Simulation summary

## graphite (C) (P63/mmc), +1.5% biaxial strain in the (0001) plane
rev-vdW-DF2 results
atomic volume: 9 Å³/atom
measured: unstrained C (P63/mmc): volume = 8.82 Å³/atom (diffraction)

## FeSi-type RuSi (P213)
r²SCAN results
computed smallest valence-to-conduction band separation at the same k-point: 0.40 eV
measured: band gap = 0.31 eV (activated resistivity)

## MoW2 (I4/mmm)
r²SCAN results
lowest zone-center optical phonon frequency (negative if imaginary): 149.3 1/cm

## AgBi₂LiRh₂ (#164)
GGA-PBE results
net spin moment: 0.0 Bohr magnetons per atom

## Al₃AsGaSb₃ (#8)
PET-MAD-S 1.6 (machine-learned potential) results
lowest zone-center optical phonon frequency (negative if imaginary): 50.14 1/cm

## BeCl₂ (#152)
GGA-PBEsol results
remark: without LO-TO splitting
highest phonon wavenumber at q = 0 (without LO–TO splitting): 601 1/cm

## BGe₂Sc₂ (#139)
r²SCAN results
computed band-gap energy: 0.0 eV

## Co4Sb3As9 (R3)
GGA-PBE results
ρ: 6.93 g cm⁻³
cohesive energy: 3.67 eV atom⁻¹
electronic density of states at the Fermi level N(EF): 0.00 per eV per atom

## Al₂B₂N₃P (#156)
PET-OMat-S (machine-learned potential) results
lowest zone-center optical phonon frequency (negative if imaginary): 107.1 1/cm

## CoKO₂ (#166)
HSE results
computed smallest valence-to-conduction band separation at the same k-point: 4.26 eV

## AgBi₂KS₄ (#166)
r²SCAN results
atomic volume: 25 Å³/atom

## AsCa₂H (#166)
GGA-PBE results
ρ: 2.80 g cm⁻³
cohesive energy: 3.05 eV atom⁻¹

## AuCu3-type MgPd₃
EAM (force field) results
atomic volume: 16 Å³/atom

## Nd2AlO3N (I4mm)
r²SCAN results
atomic volume: 12 Å³/atom
measured: volume = 12.28 Å³/atom (diffraction)

## ordered ZnS₀.₅Te₀.₅ (#160), +2.25% biaxial strain in the (0001) plane
GGA-PBEsol results
lattice constant a: 4.135 Å
unit-cell edge length c: 19.58 Å
ρ: 4.990 g cm⁻³
mean nearest-neighbour (NN) spacing: 2.417 Å
shortest bond length from S to its first coordination sphere: 2.311 Å
longest center-to-vertex distance in the S coordination polyhedron: 2.463 Å

## GeLuPd (#189)
r²SCAN results
formation energy: -1.0 eV atom⁻¹

## MnP-type PdGe (Pnma), (001) surface, 12.7 Å film
r²SCAN results
work function φ: 4.6 eV

## C15 Mo₂Zr
GGA-PBEsol results
lattice constant a: 7.530 Å
ρ: 8.808 g cm⁻³
mean nearest-neighbour (NN) spacing: 2.816 Å
shortest bond length from Mo to its first coordination sphere: 2.662 Å
longest center-to-vertex distance in the Mo coordination polyhedron: 2.662 Å
measured: a = 7.588 Å (diffraction), density = 8605 kg/m³, or 8.605 g/cm³ (C15 Laves, polycrystal, theoretical density from lattice constant, XRD)

## LuThB4 (P6/mmm)
r²SCAN results
r2SCAN resistivity of a square wire of width 8 nm at room temperature: 40.0 micro-ohm cm

## CaNi(TeO3)2 (P-1)
r2SCAN+U results
ρ: 4.73 g cm⁻³
decomposition energy (negative if stable): 67 meV per atom

## AgBiS₂ (#166)
PET-OMAD-S (machine-learned potential) results
incompressibility: 67 GPa

## alpha-HgI₂ (#137), 2D slab, 3 layers
PBE+D3(BJ) results
cleavage energy Ecl: 0.2 J m-2

## BaGa₂Te₄ (#66), temperature: 300, grain: 50
r²SCAN results
four-phonon contribution to the total scattering rate of heat-carrying phonons at room temperature (BTE, r2SCAN): 8 %
Λ50 at room temperature (phonon BTE, r2SCAN): 24.8 nm
r2SCAN lattice thermal conductivity for 50 nm grains normalized to the bulk value at room temperature: 62 %

## Cl₃CsSr (#63)
HSE results
computed band-gap energy: 6.8 eV

## AlAsNSb (#160)
GGA-PBEsol results
lowest zone-center optical phonon frequency (negative if imaginary): -94.69 1/cm

## LiSr2ReO6 (R-3)
r²SCAN results
net spin moment: 0.0 Bohr magnetons per atom

## KMgBr3 (Pnma)
GGA-PBE results
net spin moment: 0.0 Bohr magnetons per atom

## Ca₅Mn₄O₉ (#139)
r2SCAN+U results
ρ: 4.16 g cm⁻³

## Br₃CsPd (#221)
r2SCAN+rVV10 results
atomic volume: 29 Å³/atom

## POF3 (R3m)
GGA-PBE results
ρ: 1.62 g cm⁻³
cohesive energy: 4.47 eV atom⁻¹
measured: POF3 (phase not stated): density = 1.7 g/cm³ (at the melting point)

## CsCdSb (P63/mmc)
r2SCAN+rVV10 results
net spin moment: 0.0 Bohr magnetons per atom

## Bi3SICl2 (C2/m)
r2SCAN+rVV10 results
remark: or more
mh* along the heaviest direction: 50 m_e